Q: What does r2SCAN and HSE06 give for HfSnMoO6 (P42nm) (remark: has imaginary modes)?
A: The electronic permittivity is 4.77, the refractive index is 2.18, the birefringence is 0.115, the reflectance below the gap is 0.138, the electronic polarisability is 14.5 Å³ per formula unit and the highest polar longitudinal frequency is 765 cm-1.

Task: estimate the DFT (r2SCAN) result for FrAsBrF3 (C2/m).
Answer: mean electron mass 2.40 electron masses

Task: estimate the DFT-PBEsol result for HfCdZn intermetallic (P4/nmm).
Answer: lowest optical phonon at the zone centre (negative if imaginary) 51.70 cm⁻¹, resistivity from phonons at 300 K (in the basal plane) 22.93 μΩ cm, resistivity from phonons at 300 K (along c) 38.51 μΩ cm, electron-phonon coupling constant λ 0.544 and electrons' mean free path at 300 K 7.625 nm

Task: estimate the DFT (r2SCAN) result for SrAg$_{3}$Au$_{2}$ intermetallic (P6/mmm).
Answer: plasma frequency 6.64 eV, rms Fermi velocity 10.5 ×10⁵ m/s, resistivity times mean free path 12.2 ×10⁻¹⁶ Ω m², lowest plasma frequency 5.50 eV, highest plasma frequency 8.48 eV and resistivity times mean free path along best axis 8.33 ×10⁻¹⁶ Ω m²

Q: What does DFT (r2SCAN) give for Ba5Ga6O14 (Cmc21) (remark: without LO-TO splitting)?
A: The top optical phonon is 749 cm⁻¹.

When BN (hexagonal (h-BN), P63/mmc) is measured, the smallest direct gap is 6.4 eV (film, 300 K, photocurrent spectroscopy).
Task: estimate the hybrid DFT (HSE06) result for wurtzite BN (-1.2% [11$\bar{2}$0] uniaxial strain).
Answer: calculated smallest direct gap 9.960 eV

Task: estimate the DFT (r2SCAN) result for Fe on Al's site in amorphous AlN (mean over sites) (remark: the same calculation in HSE06 failed its lab check in oxides; a learned potential made the glass).
Answer: transition level above valence band (+1/0) 0.32 eV, transition level above valence band (0/-1) 1.71 eV and transition level above valence band (-1/-2) 2.88 eV

Q: What does vdW-DF-cx give for magnesium zinc fluoride (MgZn$_{2}$F$_{6}$) (P$\bar{3}$1m) (remark: doubtful: it includes the strain energy of another functional's geometry)?
A: The energy of formation is -2.75 eV per atom.